{"formula": "TiZrGe2Te2", "sg": "P4mm, No. 99", "xc": "HSE06", "theoretical band gap [eV]": 0.00}
{"formula": "LaPd2Al intermetallic", "sg": "P63/mmc, No. 194", "xc": "HSE06", "theoretical band gap [eV]": 0.00}
{"formula": "BaCaTi2O6", "sg": "Amm2", "xc": "PBE0", "theoretical band gap [eV]": 4.25}
{"formula": "VPb2 intermetallic", "sg": "Fddd, No. 70", "case": "at the lattice parameters of TaPb2", "xc": "r2SCAN", "theoretical band gap [eV]": 0.00}
{"formula": "SrCaRh2In4 intermetallic", "sg": "Amm2, No. 38", "xc": "r2SCAN", "theoretical band gap [eV]": 0.00}
{"formula": "lithium hafnium chloride LiHf2Cl6", "sg": "P-31m, No. 162", "case": "at a pressure of 2 GPa", "xc": "BLYP", "theoretical band gap [eV]": 0.00}
{"formula": "perovskite ScGdO3", "case": "structure relaxed at the r²SCAN level", "xc": "HSE06", "theoretical band gap [eV]": 6.18}
{"formula": "Be2MgHgSe4", "sg": "I-4", "case": "on the lattice of Be2CdHgSe4", "xc": "SOGGA11-X", "theoretical band gap [eV]": 4.27}
{"formula": "Ba4Pt2AuZn intermetallic", "sg": "P-6m2, No. 187", "xc": "LDA", "theoretical band gap [eV]": 0.00}
{"formula": "strontium silver tantalum oxide SrAg2Ta2O7", "sg": "Immm, No. 71", "xc": "HSE06", "theoretical band gap [eV]": 2.64}
{"formula": "magnesium phosphide MgP3", "sg": "R-3m, No. 166", "case": "at the lattice parameters of AlP3", "xc": "HSEsol", "theoretical band gap [eV]": 0.00}
{"formula": "Y2PdAg intermetallic", "sg": "P4/mmm, No. 123", "xc": "optPBE-vdW", "theoretical band gap [eV]": 0.00}
{"formula": "scandium nitride Sc2N", "sg": "P63mc, No. 186", "case": "(11-20) facet, film thickness 8.0 Å", "xc": "HISS", "theoretical band gap [eV]": 0.00}
{"formula": "Rh5BeAl4 intermetallic", "sg": "P4/mmm, No. 123", "xc": "r2SCAN", "theoretical band gap [eV]": 0.00}
{"formula": "BaSrHf2O6", "sg": "P4/mmm", "xc": "HSEsol", "theoretical band gap [eV]": 5.11}
{"formula": "Al3AgP2Se2", "sg": "P-4m2, No. 115", "xc": "Hartree-Fock", "theoretical band gap [eV]": 8.00}
{"formula": "C14H20Br2O2", "sg": "P21/c, No. 14", "xc": "HSE06", "theoretical band gap [eV]": 4.26}
{"formula": "strontium phosphide SrP", "sg": "P-6m2, No. 187", "xc": "HSE06", "theoretical band gap [eV]": 1.15}
{"formula": "C10H20N4O4S", "sg": "P-1, No. 2", "xc": "HSE06", "theoretical band gap [eV]": 4.54}
{"formula": "C10H11N3O3", "sg": "P-1, No. 2", "xc": "HSE06", "theoretical band gap [eV]": 3.24}
{"formula": "rubidium potassium iridium oxide Rb2KIrO6", "sg": "Fm-3m, No. 225", "xc": "evGW0@PBEsol", "theoretical band gap [eV]": 2.19}
{"formula": "barium strontium thallium iodide BaSrTl2I6", "sg": "R3, No. 146", "case": "+4.5% axial strain along [0001] at fixed cross-section", "xc": "HSE06", "theoretical band gap [eV]": 4.28}
{"formula": "KTP-type KTiO5As", "xc": "B3LYP", "theoretical band gap [eV]": 5.25, "expt.": "optical gap 3.22 eV (along b, polarized transmission)"}
{"formula": "Al4CaON4", "sg": "R3m, No. 160", "xc": "r2SCAN", "theoretical band gap [eV]": 4.26}